{"formula": "Cu3N", "sg": "Pm-3m", "xc": "r2SCAN", "phonon entropy at 50 K [J/(mol K)]": 14.8, "phonon entropy at 100 K [J/(mol K)]": 44.4, "phonon entropy at 200 K [J/(mol K)]": 88.8, "phonon entropy at 298 K [J/(mol K)]": 120.0, "phonon entropy at 600 K [J/(mol K)]": 182.8, "phonon entropy at 1000 K [J/(mol K)]": 232.0}
{"formula": "PtRhMnHf", "sg": "I-4m2", "xc": "r2SCAN", "formation energy relative to the convex hull [meV atom⁻¹]": 52, "crystal binding energy relative to isolated atoms [eV atom⁻¹]": 6.03, "N(EF) [per eV per atom]": 0.44, "band-structure Sommerfeld coefficient γ_band [mJ/(mol K²)]": 4.16, "density [g/cm^3]": 13.64, "formation energy with SOC [eV atom⁻¹]": -0.852}
{"formula": "Ga2MnO4", "sg": "Fd-3m", "xc": "r2SCAN+U", "isochoric molar heat capacity at 50 K [J/(mol K)]": 13.3, "isochoric molar heat capacity at 100 K [J/(mol K)]": 47.6, "isochoric molar heat capacity at 200 K [J/(mol K)]": 103.6, "isochoric molar heat capacity at 298 K [J/(mol K)]": 133.7, "isochoric molar heat capacity at 600 K [J/(mol K)]": 162.4, "isochoric molar heat capacity at 1000 K [J/(mol K)]": 170.1}
{"formula": "B19 PtV", "case": "(001) surface, 4.7 Å thick film", "xc": "PBEsol+DMFT", "Sommerfeld parameter γ [mJ/(mol K²)]": 9.538}
{"formula": "WMn2Si", "sg": "P4/mmm", "xc": "r2SCAN", "formation energy relative to the convex hull [meV atom⁻¹]": 195, "crystal binding energy relative to isolated atoms [eV atom⁻¹]": 4.84, "N(EF) [per eV per atom]": 0.24, "band-structure Sommerfeld coefficient γ_band [mJ/(mol K²)]": 2.24, "density [g/cm^3]": 11.19, "formation energy with SOC [eV atom⁻¹]": -0.059}
{"formula": "NiCo2IrSe8", "sg": "P2/m", "xc": "r2SCAN", "formation energy relative to the convex hull [meV atom⁻¹]": 15, "crystal binding energy relative to isolated atoms [eV atom⁻¹]": 3.79, "N(EF) [per eV per atom]": 0.23, "band-structure Sommerfeld coefficient γ_band [mJ/(mol K²)]": 6.4, "density [g/cm^3]": 7.56, "formation energy with SOC [eV atom⁻¹]": -0.336}
{"formula": "a-Fe40B35Co25", "xc": "r2SCAN", "remark": "a learned potential made the glass", "vibrational entropy at room temperature [k_B per atom]": 2.57, "energy of zero-point motion [meV atom⁻¹]": 59.4}
{"formula": "cubic NiP2", "experiment": "heat capacity = 66.96 J/(mol K) (cubic pyrite type, ceramic, 303.64 K, calorimetry with 4He cooling)", "xc": "r2SCAN", "heat capacity at constant pressure (T = 300 K) [J/(mol K)]": 62.7, "gravimetric heat capacity (T = 300 K) [J g⁻¹ K⁻¹]": 0.521, "electronic contribution to the heat capacity [J/(mol K)]": 0.3}